formula & symmetry & case & theory & remark & result & expt. \\
\hline
zinc blende aluminum phosphide & - & ε_biax = +1.5% in the (001) plane & GW (G0W0 from PBE) & - & computed band gap E_g 2.13 eV & unstrained AlP (F-43m): band gap 2.5 eV (0 K) \\
KZnGe & P63/mmc & - & DFT (r2SCAN) & - & bulk modulus 30 GPa & - \\
Rb3GeS3 & No. 12 & - & r²SCAN+rVV10 & - & ΔH_f -1.23 eV per atom & - \\
ThBN & No. 63 & - & DFT (r2SCAN) & - & ΔH_f -1.34 eV per atom & - \\
Fe4Ca4O11 & No. 1 & - & DFT (r2SCAN) & - & mean atomic volume 11.4 Å3/atom & - \\
SnHfO4 & No. 30 & - & hybrid DFT (HSE06) & - & ΔH_f -2.63 eV per atom & - \\
BiLi2SBr3 & No. 156 & - & r²SCAN+D4 & - & ρ_calc 4.35 g/cc & - \\
Sr–As complex in 25-nm-thick Ga20In16N36 & - & - & VASP (PBE+U) & - & defect level (VBM = 0) 1.068 eV; log₁₀ of the Shockley-Read-Hall (SRH) carrier lifetime -8.76 s; log10 of the internal quantum efficiency (IQE) at 10 A/cm² -0.467 % & - \\
chalcopyrite copper gallium telluride & No. 122 & - & DFT-PBEsol & without LO-TO splitting & highest phonon wavenumber at q = 0 (without LO–TO splitting) 205 1/cm & - \\
Th2Ac2O6Te & No. 129 & - & DFT (r2SCAN) & - & ρ_calc 9.13 g/cc; formation energy with respect to competing phases 36 meV per atom; cohesive energy per atom 7.22 eV per atom & - \\
BiLuLaO2 & No. 123 & - & r²SCAN+rVV10 & - & maximum-to-median ratio of the three principal plasma frequencies 1.0 & - \\
CuAu-ordered AlGaAs2 & - & uniaxially strained by -0.8% along [001] & DFT (r2SCAN) & - & electron effective mass 0.16 m_0 & - \\
LiKP2O6 & No. 5 & - & G0W0 with the Bethe-Salpeter equation (from r²SCAN) & - & lowest direct exciton energy (G0W0+BSE) 8.22 eV; computed exciton binding energy included in the optical gap 1.36 eV & - \\
tetragonal zirconium dihydride & - & at 16 GPa & DFT-PBEsol & - & electron-phonon resistivity at 300 K 8.8 uOhm cm & - \\
BaFrP & No. 129 & - & r²SCAN+rVV10 & - & computed band gap E_g 1.14 eV & - \\
D03 Mg3La & - & (110)-oriented surface & RPBE & - & E_ads(O) from RPBE -2.26 eV & - \\
AgTlSe2 & I-42d & - & PET-OMAD-S (machine-learned potential) & - & ΔH_f -0.15 eV per atom & - \\
SnHfS2Se2 & No. 6 & - & PET-OMat-S+D3(BJ) (machine-learned potential) & - & minimum optical phonon frequency ω_min at the Γ point (imaginary modes negative) 46.63 1/cm & - \\
rock-salt SrS & Fm-3m & - & PBE0@PBE & - & computed band gap E_g 4.17 eV & band gap 4.1 eV \\
zinc-blende CdS & F-43m & +1.2% biaxial strain in the (001) plane & DFT-PBEsol & doubtful & E(ε) − E(0) 0.916 meV per atom & - \\
Ag2NiRh & No. 123 & - & DFT-PBEsol & - & magnetic moment 0.25 μ_B/atom & - \\
orthorhombic Pt3Si & - & - & DFT (r2SCAN) & - & bulk modulus 221 GPa & - \\
TiC2 & P6/mmm & - & WC & - & computed band gap E_g 0.00 eV & - \\
SrRh5 & P6/mmm & no spin & DFT (r2SCAN) & - & mean atomic volume 17.3 Å3/atom & - \\